Simulation summary

PBEsol+DMFT run on Ba1 Co1 Fe1 P2 (space group I4̄m2) finished: coefficient of the T-linear term in the electronic heat capacity = 5.575 mJ/(mol K²)
r2SCAN run on C1 Ga1 Sc2 Y1 (space group P4/mmm) finished: energy above the convex hull = 26 meV atom⁻¹, atomization energy per atom = 5.23 eV/atom, density of states at the Fermi level = 0.10 per eV per atom, band-structure Sommerfeld coefficient γ_band = 1.15 mJ/(mol K²), ρ_calc = 4.43 g/cm³
PBEsol+DMFT run on TaHfWMo (space group F-43m) finished: coefficient of the T-linear term in the electronic heat capacity = 11.064 mJ/(mol K²)
r2SCAN run on ZrTiCu2 (space group Fm-3m) finished: energy above the convex hull = 57 meV atom⁻¹, atomization energy per atom = 4.64 eV/atom, density of states at the Fermi level = 0.51 per eV per atom, band-structure Sommerfeld coefficient γ_band = 4.80 mJ/(mol K²), ρ_calc = 6.92 g/cm³
r2SCAN, quasi-harmonic to first order, at constant pressure, with the electrons' part, if any run on Ir1 Ni2 (space group Cmcm) finished: heat capacity at constant pressure at 300 K (r2SCAN) = 74.1 J/(mol K)
PBEsol+DMFT run on C2 Co1 Lu1 (space group P4/nmm) finished: coefficient of the T-linear term in the electronic heat capacity = 2.136 mJ/(mol K²); vs measured: C2 Co1 Lu1 (Amm2): Sommerfeld coefficient = 5.92 mJ/(mol K²) (from 1.7 to 7.7 K, from the heat capacity, on a single crystal)
r2SCAN+rVV10 run on amorphous La88Ti12 oxide (remark: a learned potential made the glass) finished: vibrational entropy at 300 K = 3.13 k_B per atom, vibrational zero-point energy = 50.9 meV atom⁻¹
r2SCAN run on Ti₂ZnN MAX phase finished: mass-specific heat capacity at 300 K = 0.479 kJ/(kg K), electronic contribution to the heat capacity = 1.6 J/(mol K)
r2SCAN run on CaHf2N3 (space group P63/mmc) finished: energy above the convex hull = 18 meV atom⁻¹, atomization energy per atom = 6.71 eV/atom, density of states at the Fermi level = 0.18 per eV per atom, band-structure Sommerfeld coefficient γ_band = 2.58 mJ/(mol K²), ρ_calc = 9.74 g/cm³, formation enthalpy with spin-orbit coupling = -1.839 eV/atom
r2SCAN+rVV10 run on CrTi2Te6 (space group C2/m) finished: energy above the convex hull = 3 meV atom⁻¹, atomization energy per atom = 3.86 eV/atom, density of states at the Fermi level = 0.25 per eV per atom, band-structure Sommerfeld coefficient γ_band = 5.31 mJ/(mol K²), ρ_calc = 6.24 g/cm³, formation enthalpy with spin-orbit coupling = -0.678 eV/atom
r2SCAN run on La2 Si4 Zr3 (space group P2₁/c) finished: energy above the convex hull = 21 meV atom⁻¹, atomization energy per atom = 5.70 eV/atom, density of states at the Fermi level = 0.67 per eV per atom, band-structure Sommerfeld coefficient γ_band = 14.31 mJ/(mol K²), ρ_calc = 5.63 g/cm³
r2SCAN run on KAlP4O12 (space group C2/m) finished: Cv (T = 50 K) = 45 J/(mol K), Cv (T = 100 K) = 110 J/(mol K), Cv (T = 200 K) = 211 J/(mol K), Cv (T = 298 K) = 277 J/(mol K), Cv (T = 600 K) = 378 J/(mol K), Cv (T = 1000 K) = 419 J/(mol K)
r2SCAN run on Au1 Si3 Sr1 (space group I4mm) finished: SC gap = 0.20 meV, relative width of the superconducting gap distribution = 52 %, London magnetic penetration depth = 47 nm, SC coherence length (ξ) = 630 nm, electronic heat capacity coefficient renormalised by electron-phonon coupling = 4.3 mJ/(K² mol of formula units), N(EF) for both spins = 0.24 per eV per atom; vs measured: Sommerfeld coefficient = 6 mJ/(mol K²) (BaNiSn3 type, polycrystal, specific heat)
PBEsol+DMFT run on (111) Co3 Cr1 surface (space group Pm3̄m), 6.0 Å film finished: coefficient of the T-linear term in the electronic heat capacity = 27.280 mJ/(mol K²)
r2SCAN run on zircon-type LuVO4 (space group I41/amd) finished: direction-averaged CLTE at 300 K = 3.954 ×10⁻⁶ K⁻¹, thermodynamic Grüneisen parameter γth at 300 K = 0.747, Cp at 300 K = 111.06 J/(mol K), S(298.15 K) = 119.04 J/(mol K); vs measured: linear thermal expansion coefficient = 6.34 10⁻⁶/K (zircon, 298 to 1273 K, average over axes, high-temperature XRD)
PBEsol+DMFT run on Al3 V1 Zr2 (space group R3̄m), -2.4% uniaxial strain along [0001] finished: coefficient of the T-linear term in the electronic heat capacity = 24.636 mJ/(mol K²)